Calculated properties

| formula | space group | case | functional | remark | result | measured |
|---|---|---|---|---|---|---|
| Ga$_{2}$AgTe$_{3}$I | Cm | - | r2SCAN+rVV10 | - | cell volume per atom 32.5 A^3/atom | - |
| Ag$_{3}$CeBr$_{7}$ | Cm | - | HSE06 | - | calculated min. direct gap 1.18 eV; calculated band gap with SOC 1.09 eV | - |
| SrCo$_{2}$P$_{2}$O$_{8}$ | P$\bar{1}$ | - | r2SCAN+U | - | first-neighbor distance r(P–O) 1.51 Å; first-neighbor distance r(Co–O) 1.94 Å; first-neighbor distance r(Sr–O) 2.53 Å | - |
| PdCu$_{2}$Ti$_{3}$ | P4/mmm | lattice parameters set to Ti$_{3}$Ir$_{2}$Pd values | PBEsol | - | c-axis resistivity–mean free path product 22.64 10⁻¹⁶ Ω m² | - |
| CuCaSrO$_{3}$ | C2/m | 600 K | r²SCAN | - | wavenumber below which modes carry 50% of the heat in a polycrystal with 100 nm grains 93 cm-1; wavenumber below which modes carry 90% of the heat in a polycrystal with 100 nm grains 299 cm-1 | - |
| cubic CdRbF$_{3}$ | - | - | PBEsol | - | calculated band gap E$_{g}$ 3.02 eV | - |
| IrSrF$_{6}$ | P$\bar{1}$ | - | r²SCAN | - | m$_{e}$* 13.00 m_e | - |
| Al$_{4}$NP$_{2}$As | P$\bar{4}$m2 | - | LDA | - | Debye temperature from elastic constants 531.7 K | - |
| AlCsO$_{2}$ | Cmce | - | r2SCAN+U | - | cell volume per atom 18.6 A^3/atom | AlCsO2 (Fd-3m): volume 16.60 Å³/atom (diffraction) |
| Ir$_{2}$SrAs$_{2}$ | I4/mmm | - | HSE06 | without LO-TO splitting | highest-frequency Γ mode without LO–TO splitting 273 cm-1 | - |
| sillenite FeBi$_{25}$O$_{40}$ | P23 | - | r2SCAN+U | - | m$_{e}$* (DOS) 6.0 m_e; N$_{C}$ (300 K) 3.7e+20 cm⁻³; separation between the lowest conduction band and the next one of the same spin 1.34 eV; separation between the spin-up and spin-down conduction band minima 0.00 eV; effective hole mass 10 m_e; DOS effective mass m*$_{DOS}$ (holes) 5.6 m_e | - |
| NbAsP | P2/c | 2:2 superlattice | r²SCAN | - | mean P NN distance 2.433 Å; mean As NN distance 2.530 Å | - |